DFT results

Task: estimate the HISS result for monoclinic C₁₄H₂₄Si₂ [C2/m] (remark: doubtful).
Answer: conduction-band effective mass 2.20 m_0

Task: estimate the r2SCAN result for the orthorhombic AgPd₅(0 1 0) surface [Cmmm] (17.6 Å thick) (remark: doubtful).
Answer: density of states N(E) averaged over approximately E_F ± 0.2 eV 1.343 states/eV per atom

Task: estimate the HSE06 result for the (100) surface of Rb3Tm2Cu4Br13 [Pn-3] (ending in Rb3Br4 (out of Rb3Br5) over 2 Cu, from the bulk band edges) (remark: 4f levels left out).
Answer: E_vac − E_VBM 5.67 eV

Task: estimate the HSE06 result for the neutral I vacancy in monoclinic RbGeBr₂I [P2₁/m] (30-atom supercell).
Answer: average outward relaxation of the first-neighbor shell around the defect -0.267 Å and largest host-atom relaxation distance 0.433 Å

Task: estimate the r2SCAN result for NaTbGeO4 [Pnma].
Answer: B/G ratio 2.03, longitudinal wave velocity 5.42 km s⁻¹, shear wave velocity 2.96 km s⁻¹, v_m 3.30 km s⁻¹, θ_D 408 K and minimum lattice thermal conductivity 1.1 W/(m K)

Task: estimate the r2SCAN+rVV10 result for MoSi₂ (001) on a Cu (100) substrate.
Answer: work of separation W_sep 3.44 J m⁻², shortest interatomic distance across the interface 2.26 Å and CPD -0.07 eV

Q: What does r2SCAN give for orthorhombic Nb₂Zr₂CB₃ [Cmmm]?
A: The computed band gap is 0.00 eV.

Q: What does r2SCAN+rVV10 with HSE06 band edges give for a K₂SO₄ (001)/K₂HgO₂ (101) junction?
A: The band offset VBM(K₂SO₄) − VBM(K₂HgO₂) is -2.12 eV and the band offset CBM(K₂SO₄) − CBM(K₂HgO₂) is 2.17 eV.

Q: What does LDA give for tetragonal InAlNi₂Ta₂ [P4̄m2] (keeping the Ta₂Pt₂AlIn lattice)?
A: The G_H is 62.45 GPa, the VRH Young's modulus is 150.6 GPa, the second-order elastic constant C11 is 168.6 GPa, the second-order elastic constant C12 is 47.59 GPa, the second-order elastic constant C13 is 40.84 GPa and the second-order elastic constant C33 is 172.7 GPa.

Task: estimate the r2SCAN+rVV10 result for monoclinic Np₂URb₂S₆ [C2/m].
Answer: formation enthalpy -1.88 eV atom⁻¹

Task: estimate the optB88-vdW result for trigonal SnGeTe₃ [P3̄1m] (biaxial ε_∥ = -3%, (0001) plane).
Answer: density of states N(E) averaged over approximately E_F ± 0.2 eV 0.383 states/eV per atom, energy relative to the unstrained structure 11.81 meV per atom and average in-plane stress (tensile positive) -1.990 GPa

Q: What does HSE06 give for monoclinic OsNaRbCl₆ [C2]?
A: The computed min. direct gap is 1.67 eV.

Q: What does r2SCAN give for ScW2Al4 [I4/mmm]?
A: The bulk modulus is 157 GPa.

Task: estimate the r2SCAN result for orthorhombic Au₂PtO₅ [Pmma].
Answer: V/N 14.5 Å^3/atom

Q: What does r2SCAN+rVV10 give for tetragonal NaRbS [P4/nmm]?
A: The average on-site force constant of Rb is 30 N/m, the average on-site force constant of Na is 47 N/m and the average on-site force constant of S is 60 N/m.

Q: What does r2SCAN give for tetragonal Al₄InY₅ [P4/mmm]?
A: The V/N is 24.0 Å^3/atom.

Task: estimate the r2SCAN with HSE06 band edges result for Zr on the Pr site in tetragonal PrNaO₂ [I4₁/amd] (remark: further charges may be stable).
Answer: E_ZPL (hole capture, initial charge 0) 4.32 eV, relaxation energy E_rel (hole capture, initial charge 0) 1.07 eV, average phonon energy for hole capture in charge state 0 59 meV, lower bound on the HR factor for hole capture at charge 0 17.9, classical barrier ΔE_b for non-radiative hole capture in the 0 charge state 2.48 eV and emission peak energy for radiative hole capture in charge state 0 3.25 eV

Task: estimate the HSE06 result for rhombohedral ScAsO₃ [R3m].
Answer: computed E_g^dir 5.822 eV

Q: What does r2SCAN+rVV10 give for C7H2Ag2O6 [C2/c]?
A: The silver electric field gradient (V_zz) is 9.39 ×10²¹ V/m², the Ag-site field-gradient asymmetry parameter is 0.84, the hydrogen electric field gradient (V_zz) is 2.69 ×10²¹ V/m², the H-site field-gradient asymmetry parameter is 0.05, the magnitude of e²qQ/h at the H site is 0.186 MHz and the highest-frequency H NQR line is 0.142 MHz.

Task: estimate the r2SCAN+SOC result for electron transport in monoclinic Ba₄O₃F₂ [C2/m].
Answer: maximum PF/τ at room temperature 9.3 ×10¹⁰ W/(m K² s), maximum PF/τ at 600 K 21 ×10¹⁰ W/(m K² s) and maximum PF/τ at 900 K 31 ×10¹⁰ W/(m K² s)

Q: What does r2SCAN give for the monoclinic V₂LiN₃(1 0 1̄) surface [C2/m]?
A: The WF is 3.97 eV.

Q: What does r2SCAN+rVV10 give for stannite ZnCu₂SiTe₄ (absolute temperature 300 K)?
A: The cubic-to-harmonic force ratio in percent at classical thermal displacements is 21, the four-phonon scattering as a percentage of all scattering of heat-carrying phonons is 16 and the tunnelling contribution as a percentage of thermal conductivity is 1.

Task: estimate the r2SCAN result for orthorhombic AuNa₂Sb [Cmcm].
Answer: V/N 25.7 Å^3/atom
Experimentally, it has a volume of 25.62 Å³/atom (diffraction).

Task: estimate the r2SCAN result for cubic CdNi [Fd3̄m].
Answer: V/N 15.2 Å^3/atom
In the lab, it shows a volume of 15.41 Å³/atom (293 K, diffraction).

Q: What does r2SCAN+SOC give for electron transport in rhombohedral InCdPSe [R3m]?
A: The maximum PF/τ at room temperature is 1.1 ×10¹⁰ W/(m K² s), the maximum PF/τ at 600 K is 3.0 ×10¹⁰ W/(m K² s) and the maximum PF/τ at 900 K is 5.5 ×10¹⁰ W/(m K² s).

Task: estimate the r2SCAN+U result for tetragonal VO₂ [I4/m] (absolute temperature 600 K).
Answer: lattice contribution to the thermal conductivity 5.7 W/(m K), isotopically pure κ_ph 5.7 W/(m K), lattice thermal conductivity κ_L for 100 nm grains 4.1 W/(m K), thermal diffusivity due to phonons 1.8 mm²/s, isochoric volumetric heat capacity 3.14 MJ/(m³ K) and heat-capacity-weighted mean anharmonic linewidth relative to frequency (%) 5.0

Q: What does r2SCAN+rVV10 give for amorphous Hf–Si–O–N (23.8 at.% Hf, 14.6 at.% Si, 30.8 at.% O and 30.8 at.% N) (remark: a learned potential made the glass)?
A: The harmonic lattice specific heat C_V at 500 K is 0.377 J/g·K and the harmonic lattice specific heat C_V at 600 K is 0.395 J/g·K.

Task: estimate the r2SCAN result for Zr2Co2In [P4/mbm].
Answer: formation enthalpy -0.35 eV atom⁻¹

Q: What does r2SCAN+rVV10 give for CsAgMnTe3 [P21/m]?
A: The nearest-neighbour Mn–Te distance is 2.74 Å, the nearest-neighbour Ag–Te distance is 2.82 Å and the nearest-neighbour Cs–Te distance is 3.78 Å.

Task: estimate the r2SCAN+SOC result for p-type transport in hexagonal SnAgEr [P6₃mc] (remark: The undoped crystal's own electrons and holes change the coefficient by 10 μV/K or more up to 10²⁰ per cm³ at 300 K, up to 10²⁰ at 600 K and up to 10²¹ at 900 K, and the second set's often at heavier doping and lower temperature too. Those values, of which some even have their sign reversed, hang on the overlap, and on giving electrons and holes the same relaxation time. r2SCAN can close a real gap. In the DFT code and without spin-orbit coupling, HSE06 gives these bands no gap).
Answer: maximum PF/τ at room temperature 0.31 ×10¹⁰ W/(m K² s), maximum PF/τ at 600 K 0.83 ×10¹⁰ W/(m K² s) and maximum PF/τ at 900 K 1.5 ×10¹⁰ W/(m K² s)

Q: What does HSE06 give for F on the O site paired with F on the O site in bixbyite In₂O₃ [Ia3̄]?
A: The binding energy ((F_{O}-F_{O}) (q = +2) formed from F_{O} (q = +1) + F_{O} (q = +1), energy released on pairing) is -0.34 eV.

Q: What does r2SCAN+rVV10 give for TiTe₂ (0001) on a Sc₂O₃ (110) substrate?
A: The shortest interatomic distance across the interface is 3.03 Å and the interfacial dipole shift is 0.24 eV.